Measured properties

formula & method & conventional cell volume \\
\hline
NiCo2O4 (cubic spinel, Fd-3m, 56 atoms per cell, powder X-ray diffraction) & experiment & 533.4 Å³, or 9.53 Å³ per atom \\
LuMo6Se8 (rhombohedral, R-3, Z = 3, hexagonal axes) & experiment & 896.8 Å³, or 19.93 Å³ per atom \\
GdB4 (tetragonal, UB4 type, P4/mbm, 20 atoms per cell, X-ray diffraction) & experiment & 205.3 Å³, or 10.27 Å³ per atom \\
Er2Si3Rh (P63/mmc, 24 atoms per cell, diffraction) & experiment & 442.1 Å³, or 18.42 Å³ per atom \\
Cr2TeO6 (P42/mnm, 18 atoms per cell, 4 K, neutron powder diffraction) & experiment & 185.8 Å³, or 10.32 Å³ per atom \\
UAsSe (P4/nmm, Z = 2, diffraction) & experiment & 132.7 Å³, or 22.11 Å³ per atom \\
Tm3Ge4Pd4 (Immm, Z = 2, diffraction) & experiment & 401.5 Å³, or 18.25 Å³ per atom \\
Na (bcc, Im-3m, 2 atoms per cell) & experiment & 80.06 Å³, or 40.03 Å³ per atom \\
ZrPb3F10 (Cmcm, 56 atoms per cell, diffraction) & experiment & 811.4 Å³, or 14.49 Å³ per atom \\
Na2AlH4ClO4 (P4/nmm, Z = 2, single crystal, single-crystal X-ray diffraction) & experiment & 287.7 Å³, or 11.99 Å³ per atom \\
H2C3NO (Fdd2, Z = 32, diffraction) & experiment & 2569 Å³, or 11.47 Å³ per atom \\
La2NiO4 (Cmce, 28 atoms per cell, diffraction) & experiment & 375 Å³, or 13.39 Å³ per atom \\
N4H20CoC6O4S2Cl (Fdd2, Z = 8, 296 K, diffraction) & experiment & 2823 Å³, or 9.29 Å³ per atom \\
ThB6 (CaB6 type, Pm-3m, 7 atoms per cell) & experiment & 69.45 Å³, or 9.92 Å³ per atom \\
Ca3N2 (R-3c, hexagonal axes, 30 atoms per cell) & experiment & 553.4 Å³, or 18.45 Å³ per atom \\
CrN (Fm-3m, Z = 4) & experiment & 70.7 Å³, or 8.84 Å³ per atom \\
La (high-temperature phase above 887 °C, Im-3m, 2 atoms per cell) & experiment & 77.31 Å³, or 38.65 Å³ per atom \\
Sr8Mn3N9 (P21/c, Z = 4, 293 K, diffraction) & experiment & 1475 Å³, or 18.43 Å³ per atom \\
PrRh3B2 (CeCo3B2 type, P6/mmm, 6 atoms per cell) & experiment & 80.19 Å³, or 13.37 Å³ per atom \\
VInO4 (Cmcm, 24 atoms per cell, diffraction) & experiment & 324.6 Å³, or 13.53 Å³ per atom \\
Ce4In8Ni7 (Cmmm, Z = 4, diffraction) & experiment & 1568 Å³, or 20.63 Å³ per atom \\
EuGa4 (I4/mmm, Z = 2, diffraction) & experiment & 209.4 Å³, or 20.94 Å³ per atom \\
Co3O4 (spinel, Fd-3m, 56 atoms per cell) & experiment & 528.5 Å³, or 9.44 Å³ per atom \\
Nb (bcc, Im-3m, 2 atoms per cell) & experiment & 35.89 Å³, or 17.95 Å³ per atom \\